First-principles data

Sr3SiO5 (I4/mcm) by r²SCAN => shear modulus 57 GPa, Young's modulus 142 GPa
Re3As7 (#229) by r²SCAN => shear modulus 89.6 GPa, Young's modulus 229 GPa, Poisson ratio 0.28, density 10.6 g/cm³, hydrostatic bulk modulus 173 GPa, universal anisotropy index 0.15
Ag4F3 (#38) by r²SCAN => shear modulus 13.6 GPa, Young's modulus 38.3 GPa, Poisson ratio 0.41, density 7.98 g/cm³, hydrostatic bulk modulus 68.0 GPa, universal anisotropy index 1.4
Sc3MnC3 (#63) by r²SCAN => shear modulus 79 GPa
Nb2O3F3 (R-3m) by r²SCAN => shear modulus 65.7 GPa, Young's modulus 173 GPa, Poisson ratio 0.32, density 3.87 g/cm³, hydrostatic bulk modulus 155 GPa, universal anisotropy index 3.8
YMn2Ga2 (#139) by r²SCAN => shear modulus 49 GPa, Young's modulus 122 GPa
Zr2Ni9In (P4/mmm) by r²SCAN => shear modulus 81.3 GPa, Young's modulus 212 GPa, Poisson ratio 0.31, density 8.97 g/cm³, hydrostatic bulk modulus 183 GPa, universal anisotropy index 0.61
Ba2SrCr2O8 (#1) by r²SCAN+U => shear modulus 32.6 GPa, Young's modulus 86.0 GPa, Poisson ratio 0.32, density 5.03 g/cm³, hydrostatic bulk modulus 78.8 GPa, universal anisotropy index 0.82
Mo2CoNi (#25) by r²SCAN => shear modulus 87.8 GPa, Young's modulus 234 GPa, Poisson ratio 0.34, density 9.95 g/cm³, hydrostatic bulk modulus 237 GPa, universal anisotropy index 1.7
AgMnOSe (#129) by r²SCAN => shear modulus 21.6 GPa, Young's modulus 59.1 GPa, Poisson ratio 0.37, density 5.65 g/cm³, hydrostatic bulk modulus 72.4 GPa, universal anisotropy index 1.7
B1 NdTe by r²SCAN+rVV10 => shear modulus 24.6 GPa, Young's modulus 65.6 GPa, Poisson ratio 0.33, density 7.13 g/cm³, hydrostatic bulk modulus 65.5 GPa, universal anisotropy index 9.2 [measured: density 7.4 g/cm³ (cubic, theoretical density)]
tiemannite (HgSe) by r²SCAN+rVV10 => shear modulus 13 GPa, Young's modulus 35 GPa [measured: shear modulus 14.8 GPa (isotropic average of measured elastic constants)]
ordered ZnSb0.5As0.5 (#19) by r²SCAN+rVV10 => shear modulus 38 GPa, Young's modulus 96 GPa
YCoB4 (#55) by r²SCAN => shear modulus 178 GPa, Young's modulus 413 GPa, Poisson ratio 0.16, density 5.56 g/cm³, hydrostatic bulk modulus 198 GPa, universal anisotropy index 0.23
CaPdAl5 (#123) by r²SCAN => shear modulus 60.2 GPa, Young's modulus 145 GPa, Poisson ratio 0.21, density 3.64 g/cm³, hydrostatic bulk modulus 82.9 GPa, universal anisotropy index 0.19
YMg2O3 (Immm) by r²SCAN => shear modulus 86 GPa, Young's modulus 214 GPa